- YRu2P2 [#139]: GGA-PBEsol min. optical phonon freq. at Γ (imag. as negative) 113.3 1/cm, average linear CTE at room temperature 8.290 ×10⁻⁶ K⁻¹, mode-averaged Grüneisen parameter at room temperature 1.841, C_p at room temperature 113.15 J/(mol K), standard entropy at 298.15 K 130.75 J/(mol K)
- cubic perovskite RbZnF3 [Pm-3m]: GGA-PBEsol min. optical phonon freq. at Γ (imag. as negative) 116.7 1/cm, average linear CTE at room temperature 18.09 ×10⁻⁶ K⁻¹, mode-averaged Grüneisen parameter at room temperature 1.581, C_p at room temperature 116.75 J/(mol K), standard entropy at 298.15 K 149.95 J/(mol K)
- antifluorite Li2S [#225], pressurized to 5 GPa: PET-OMAD-S (machine-learned potential) min. optical phonon freq. at Γ (imag. as negative) 401.7 1/cm, average linear CTE at room temperature 14.81 ×10⁻⁶ K⁻¹, mode-averaged Grüneisen parameter at room temperature 1.113, C_p at room temperature 60.15 J/(mol K), standard entropy at 298.15 K 51.96 J/(mol K); vs experiment: Li2S (cubic, Fm-3m) at ambient pressure: standard entropy = 60.7 J/(mol K) (298 K)
- InGa2AlP4 [#121]: PET-OMAD-S (machine-learned potential) min. optical phonon freq. at Γ (imag. as negative) 79.11 1/cm, average linear CTE at room temperature 4.076 ×10⁻⁶ K⁻¹, mode-averaged Grüneisen parameter at room temperature 0.546, C_p at room temperature 175.28 J/(mol K), standard entropy at 298.15 K 220.64 J/(mol K)
- ordered In0.25Al0.75P [#160]: PET-OMAD-S (machine-learned potential) min. optical phonon freq. at Γ (imag. as negative) 52.54 1/cm, average linear CTE at room temperature 3.421 ×10⁻⁶ K⁻¹, mode-averaged Grüneisen parameter at room temperature 0.487, C_p at room temperature 42.60 J/(mol K), standard entropy at 298.15 K 48.24 J/(mol K)
- C49 HfSi2 [Cmcm]: GGA-PBEsol min. optical phonon freq. at Γ (imag. as negative) 114.8 1/cm, average linear CTE at room temperature 8.274 ×10⁻⁶ K⁻¹, mode-averaged Grüneisen parameter at room temperature 1.492, C_p at room temperature 67.02 J/(mol K), standard entropy at 298.15 K 75.60 J/(mol K); vs experiment: linear thermal expansion coefficient = 8.6 10⁻⁶/K (298 K), heat capacity = 66.53 J/(mol K) (298.15 K)
- RbBiS2 [R-3m]: GGA-PBEsol min. optical phonon freq. at Γ (imag. as negative) 53.57 1/cm, average linear CTE at room temperature 18.53 ×10⁻⁶ K⁻¹, α_⊥c(300 K) 18.75 ×10⁻⁶ K⁻¹, linear thermal expansivity along c at room temperature 18.09 ×10⁻⁶ K⁻¹, mode-averaged Grüneisen parameter at room temperature 1.635, C_p at room temperature 98.44 J/(mol K)
- trigonal SrGe2: GGA-PBEsol min. optical phonon freq. at Γ (imag. as negative) 120.4 1/cm, C_p at room temperature 73.08 J/(mol K), standard entropy at 298.15 K 115.98 J/(mol K)
- Ru2Ir [P-3m1]: PET-OMAD-S (machine-learned potential) min. optical phonon freq. at Γ (imag. as negative) 113.6 1/cm, average linear CTE at room temperature 6.834 ×10⁻⁶ K⁻¹, α_⊥c(300 K) 6.893 ×10⁻⁶ K⁻¹, linear thermal expansivity along c at room temperature 6.715 ×10⁻⁶ K⁻¹, mode-averaged Grüneisen parameter at room temperature 2.384, C_p at room temperature 71.70 J/(mol K)
- Li2PtGa [#216]: GGA-PBEsol min. optical phonon freq. at Γ (imag. as negative) 155.2 1/cm, average linear CTE at room temperature 15.54 ×10⁻⁶ K⁻¹, mode-averaged Grüneisen parameter at room temperature 1.600, C_p at room temperature 89.72 J/(mol K), standard entropy at 298.15 K 113.36 J/(mol K)
- InAl2P2As [#156]: PET-OMAD-S (machine-learned potential) min. optical phonon freq. at Γ (imag. as negative) 53.63 1/cm, average linear CTE at room temperature 3.433 ×10⁻⁶ K⁻¹, α_⊥c(300 K) 4.027 ×10⁻⁶ K⁻¹, linear thermal expansivity along c at room temperature 2.244 ×10⁻⁶ K⁻¹, mode-averaged Grüneisen parameter at room temperature 0.459, C_p at room temperature 131.88 J/(mol K)
- InAl2NAs2 [#119]: GGA-PBEsol min. optical phonon freq. at Γ (imag. as negative) 53.34 1/cm, average linear CTE at room temperature 5.314 ×10⁻⁶ K⁻¹, mode-averaged Grüneisen parameter at room temperature 0.686, C_p at room temperature 131.22 J/(mol K), standard entropy at 298.15 K 166.14 J/(mol K)
- YScN2 [#156]: PET-OMAD-S (machine-learned potential) min. optical phonon freq. at Γ (imag. as negative) 150.1 1/cm, average linear CTE at room temperature 5.358 ×10⁻⁶ K⁻¹, α_⊥c(300 K) 8.901 ×10⁻⁶ K⁻¹, linear thermal expansivity along c at room temperature -1.726 ×10⁻⁶ K⁻¹, mode-averaged Grüneisen parameter at room temperature 1.038, C_p at room temperature 79.16 J/(mol K)
- NbPd2 [#71]: GGA-PBEsol min. optical phonon freq. at Γ (imag. as negative) 136.9 1/cm, average linear CTE at room temperature 8.694 ×10⁻⁶ K⁻¹, mode-averaged Grüneisen parameter at room temperature 2.199, C_p at room temperature 73.71 J/(mol K), standard entropy at 298.15 K 101.73 J/(mol K)
- half-Heusler YPtSb: PET-OMAD-S (machine-learned potential) min. optical phonon freq. at Γ (imag. as negative) 131.1 1/cm, average linear CTE at room temperature 9.216 ×10⁻⁶ K⁻¹, mode-averaged Grüneisen parameter at room temperature 1.703, C_p at room temperature 73.17 J/(mol K), standard entropy at 298.15 K 116.52 J/(mol K)
- half-Heusler HfNiSn [#216]: GGA-PBEsol min. optical phonon freq. at Γ (imag. as negative) 173.0 1/cm, average linear CTE at room temperature 7.875 ×10⁻⁶ K⁻¹, mode-averaged Grüneisen parameter at room temperature 1.558, C_p at room temperature 71.46 J/(mol K), standard entropy at 298.15 K 99.30 J/(mol K)
- rhombohedral LaOF [#166]: GGA-PBEsol min. optical phonon freq. at Γ (imag. as negative) 101.9 1/cm, average linear CTE at room temperature 11.97 ×10⁻⁶ K⁻¹, mode-averaged Grüneisen parameter at room temperature 1.854, C_p at room temperature 66.42 J/(mol K), standard entropy at 298.15 K 74.07 J/(mol K)
- AgInSe2 [R-3m]: PET-OMAD-S (machine-learned potential) min. optical phonon freq. at Γ (imag. as negative) 64.20 1/cm, average linear CTE at room temperature 19.73 ×10⁻⁶ K⁻¹, mode-averaged Grüneisen parameter at room temperature 2.175, C_p at room temperature 101.44 J/(mol K), standard entropy at 298.15 K 181.48 J/(mol K); vs experiment: AgInSe2 (I-42d): linear thermal expansion coefficient = 1.9 10⁻⁶/K (300 K)
- baddeleyite (ZrO2): PET-OMAD-S (machine-learned potential) min. optical phonon freq. at Γ (imag. as negative) 96.41 1/cm, average linear CTE at room temperature 5.266 ×10⁻⁶ K⁻¹, mode-averaged Grüneisen parameter at room temperature 0.768, C_p at room temperature 57.27 J/(mol K), standard entropy at 298.15 K 51.30 J/(mol K); vs experiment: linear thermal expansion coefficient = 8.4 10⁻⁶/K (baddeleyite, mean coefficient on heating, labelled alpha-1000; bulk linear, not along one axis), heat capacity = 56.19 J/(mol K) (298.15 K, evaluated compilation), standard entropy = 12.03 cal/(mol K) (α, 298 K)
- NaTiS2 [#166]: PET-OMAD-S (machine-learned potential) min. optical phonon freq. at Γ (imag. as negative) 151.8 1/cm, average linear CTE at room temperature 15.59 ×10⁻⁶ K⁻¹, α_⊥c(300 K) 17.47 ×10⁻⁶ K⁻¹, linear thermal expansivity along c at room temperature 11.83 ×10⁻⁶ K⁻¹, mode-averaged Grüneisen parameter at room temperature 1.382, C_p at room temperature 92.48 J/(mol K)
- Ni3Pb [#221]: PET-OMAD-S (machine-learned potential) min. optical phonon freq. at Γ (imag. as negative) 106.2 1/cm, average linear CTE at room temperature 12.31 ×10⁻⁶ K⁻¹, mode-averaged Grüneisen parameter at room temperature 1.996, C_p at room temperature 97.32 J/(mol K), standard entropy at 298.15 K 142.92 J/(mol K)
- ordered GaP0.5Sb0.5 [#115]: PET-OMAD-S (machine-learned potential) min. optical phonon freq. at Γ (imag. as negative) 72.66 1/cm, average linear CTE at room temperature 8.685 ×10⁻⁶ K⁻¹, α_⊥c(300 K) 4.556 ×10⁻⁶ K⁻¹, linear thermal expansivity along c at room temperature 16.95 ×10⁻⁶ K⁻¹, mode-averaged Grüneisen parameter at room temperature 1.006, C_p at room temperature 46.42 J/(mol K)
- Li3Sb [Fm-3m]: PET-OMAD-S (machine-learned potential) min. optical phonon freq. at Γ (imag. as negative) 175.2 1/cm, average linear CTE at room temperature 35.48 ×10⁻⁶ K⁻¹, mode-averaged Grüneisen parameter at room temperature 1.629, C_p at room temperature 92.44 J/(mol K), standard entropy at 298.15 K 110.24 J/(mol K)
- perovskite KMgH3: PET-OMAD-S (machine-learned potential) min. optical phonon freq. at Γ (imag. as negative) 181.5 1/cm, average linear CTE at room temperature 16.06 ×10⁻⁶ K⁻¹, mode-averaged Grüneisen parameter at room temperature 0.892, C_p at room temperature 74.20 J/(mol K), standard entropy at 298.15 K 74.30 J/(mol K)
- AlB2-type HfB2: PET-OMAD-S (machine-learned potential) min. optical phonon freq. at Γ (imag. as negative) 417.0 1/cm, average linear CTE at room temperature 4.960 ×10⁻⁶ K⁻¹, α_⊥c(300 K) 2.984 ×10⁻⁶ K⁻¹, linear thermal expansivity along c at room temperature 8.912 ×10⁻⁶ K⁻¹, mode-averaged Grüneisen parameter at room temperature 1.171, C_p at room temperature 50.58 J/(mol K); vs experiment: linear thermal expansion coefficient = 5.7 10⁻⁶/K, linear thermal expansion coefficient = 6.39 10⁻⁶/K (polycrystal, in the basal plane, 298 to 1023 K, high-temperature X-ray diffraction), linear thermal expansion coefficient = 6 10⁻⁶/K (along c, 300 K, high-temperature X-ray powder diffraction), heat capacity = 49.45 J/(mol K) (AlB2 type)
- Cu2TlS2 [#139]: GGA-PBEsol min. optical phonon freq. at Γ (imag. as negative) 36.10 1/cm, average linear CTE at room temperature 27.75 ×10⁻⁶ K⁻¹, mode-averaged Grüneisen parameter at room temperature 1.913, C_p at room temperature 125.70 J/(mol K), standard entropy at 298.15 K 202.85 J/(mol K)
- L12 TaIr3: PET-OMAD-S (machine-learned potential) min. optical phonon freq. at Γ (imag. as negative) 135.8 1/cm, average linear CTE at room temperature 5.989 ×10⁻⁶ K⁻¹, mode-averaged Grüneisen parameter at room temperature 2.140, C_p at room temperature 96.68 J/(mol K), standard entropy at 298.15 K 138.00 J/(mol K)
- defect chalcopyrite ZnGa2S4: GGA-PBEsol min. optical phonon freq. at Γ (imag. as negative) 104.2 1/cm, average linear CTE at room temperature 7.527 ×10⁻⁶ K⁻¹, mode-averaged Grüneisen parameter at room temperature 0.602, C_p at room temperature 156.52 J/(mol K), standard entropy at 298.15 K 199.71 J/(mol K); vs experiment: ZnGa2S4 (phase not stated): heat capacity = 164.6 J/(mol K) (300 K, smoothed values)
- GaBAs2 [#115]: GGA-PBEsol min. optical phonon freq. at Γ (imag. as negative) 107.8 1/cm, average linear CTE at room temperature 5.572 ×10⁻⁶ K⁻¹, α_⊥c(300 K) 5.243 ×10⁻⁶ K⁻¹, linear thermal expansivity along c at room temperature 6.230 ×10⁻⁶ K⁻¹, mode-averaged Grüneisen parameter at room temperature 0.820, C_p at room temperature 84.36 J/(mol K)
- BaPd [#63]: GGA-PBEsol min. optical phonon freq. at Γ (imag. as negative) 64.32 1/cm, average linear CTE at room temperature 15.88 ×10⁻⁶ K⁻¹, mode-averaged Grüneisen parameter at room temperature 1.206, C_p at room temperature 50.12 J/(mol K), standard entropy at 298.15 K 103.10 J/(mol K)
- NiCu2 [#71]: GGA-PBEsol min. optical phonon freq. at Γ (imag. as negative) 166.1 1/cm, average linear CTE at room temperature 12.40 ×10⁻⁶ K⁻¹, mode-averaged Grüneisen parameter at room temperature 1.951, C_p at room temperature 72.30 J/(mol K), standard entropy at 298.15 K 88.47 J/(mol K)
- cubic perovskite YRh3B: GGA-PBEsol min. optical phonon freq. at Γ (imag. as negative) 115.3 1/cm, average linear CTE at room temperature 7.448 ×10⁻⁶ K⁻¹, mode-averaged Grüneisen parameter at room temperature 1.770, C_p at room temperature 111.50 J/(mol K), standard entropy at 298.15 K 144.10 J/(mol K)